r²SCAN+D3(BJ)-ATM run on AlTi₃ (I4/mmm, tetragonal) finished: volume = 16.4 Å^3/atom; vs experiment: AlTi3 (P63/mmc): volume 16.72 Å³/atom (300 K, diffraction)
r²SCAN+rVV10 run on MgAg (100)/SrGa₂Te₄ (010) (remark: this method failed a lab check: work of separation) finished: work of interfacial separation = 0.62 J m⁻²
r2SCAN run on RhCuCaF₆ (P4₂nm, tetragonal) finished: calculated band gap Eg = 0.72 eV
r²SCAN + spin-orbit coupling run on Co₂Fe (I4/mmm, tetragonal) finished: magnetic anisotropy constant K = -0.81 MJ/m³, E_MCA = -0.057 meV per magnetic atom, spin magnetisation = 2.26 T
PET-OMat-S (machine-learned potential) run on Ni₂LiP₂ (I4/mmm, tetragonal), +4.5% isotropic strain within the (001) plane finished: frequency of the lowest Γ-point optical mode (negative values denote imaginary frequencies) = 107.3 cm-1
r2SCAN run on Sn₃PtLa₃ (C2/m, monoclinic) finished: average Bader volume of La = 25.2 Å^3, average Bader volume of Pt = 28.5 Å^3, average Bader volume of Sn = 32.6 Å^3
r²SCAN+U and HSE06 run on SnSc₂MnO₆ (R3, rhombohedral) finished: high-frequency dielectric constant ε∞ = 4.02, lattice contribution to the static dielectric constant = 11.2, RI = 2.01, optical anisotropy Δn = 0.049, reflectivity below the band gap = 0.112, optical polarizability = 14.2 Å³ per formula unit
r2SCAN run on PtRuCa₂N (P4/mmm, tetragonal) finished: average Bader volume of Ca = 12.3 Å^3, average Bader volume of Ru = 21.0 Å^3, average Bader volume of Pt = 31.9 Å^3, average Bader volume of N = 11.8 Å^3
r²SCAN+U run on MnSe₂O₆ (P2₁/c, monoclinic) finished: root-mean-square displacement of Mn along one axis at 298 K = 0.074 Å, root-mean-square displacement of Se along one axis at 298 K = 0.085 Å, root-mean-square displacement of O along one axis at 298 K = 0.099 Å
r²SCAN+rVV10 run on C₁₃H₁₄AgBF₄N₂S₂ (P-1, triclinic) finished: E above hull = 185 meV per atom, E_coh = 4.82 eV/atom, volumetric mass density = 2.04 g/cm³
r2SCAN run on Ca2Cu3AgSb4 (P-4m2) finished: reflectance (λ = 450 nm) = 48 %, reflectance (λ = 550 nm) = 43 %, reflectance (λ = 633 nm) = 38 %, reflectance (λ = 650 nm) = 36 %
r²SCAN with HSE06 band edges run on IrGe contact on 3C-SiC (110) (remark: this method failed its lab check) finished: barrier height ΦBn = 0.98 eV, barrier height ΦBp = 1.24 eV
r2SCAN run on Sn₂Ca₅Sb (I4/mcm, tetragonal), 121Sb Mössbauer spectrum finished: Sb isomer shift relative to InSb = 1.24 mm/s, EFG asymmetry parameter η at the Sb site = 0.00
r²SCAN+U+rVV10 run on NaCaMnBr6 (P312) finished: average Bader volume of Na = 9.9 Å^3, average Bader volume of Ca = 13.4 Å^3, average Bader volume of Mn = 11.0 Å^3, average Bader volume of Br = 38.3 Å^3
r²SCAN+rVV10 run on amorphous Al66Si34 oxide (remark: a learned potential made the glass) finished: gravimetric density = 2.886 g/cm³, E = 125.773 GPa, mean cation coordination number = 4.321, average distance between bonded atoms = 1.749 Å, energy of formation = -3.093 eV/atom
r2SCAN run on IrNiGe₂ (Pmc2₁, orthorhombic), 1/1 SL finished: reflectance R at λ = 589 nm = 49.64 %, 589 nm refractive index = 3.442, extinction coefficient at 589 nm = 2.758, 193 nm refractive index = 1.842, extinction coefficient at 193 nm = 2.536
r²SCAN+rVV10 run on NbRhF₈ (C2/c, monoclinic) finished: magnetic moment = 0.00 μB per atom
r2SCAN run on TiMnS₃ (R-3, rhombohedral) finished: site-averaged Mn spin moment (incl. induced contributions) = 4.91 Bohr magnetons
HSE06 run on OsNiCa₂O₆ (P2₁/c, monoclinic) finished: largest sphere-integrated Ni moment magnitude = 1.69 Bohr magnetons, largest sphere-integrated Os moment magnitude = 0.88 Bohr magnetons
HSE06 + spin-orbit coupling run on In₃AgP₂Se₂ (P-4m2, tetragonal) finished: undoped Seebeck coefficient at 600 K in the density-of-states scattering model = -756 μV K⁻¹, undoped Seebeck coefficient at 900 K in the density-of-states scattering model = -488 μV K⁻¹
HSE12 run on Al₂AgO₃Br (Cm, monoclinic) finished: frequency of the lowest Γ-point optical mode (negative values denote imaginary frequencies) = 39.20 cm-1
r²SCAN with HSE06 band edges run on Si2ON2 (Cmc21), In on Si's site (remark: further charges may be stable) finished: (-1/0) charge transition level above the VBM = 1.46 eV, (-1/0) charge transition level below the CBM = 5.15 eV
r²SCAN+rVV10 run on TaWTeSe3 (Pm) finished: elastic constant C46 = 3.9 GPa
r2SCAN run on Rh₅LaP₂ (Immm, orthorhombic) finished: width of the hyperbolic frequency range = 0.00 eV, absorptive part ε2 of the interband dielectric function averaged from 800 to 2500 nm = 36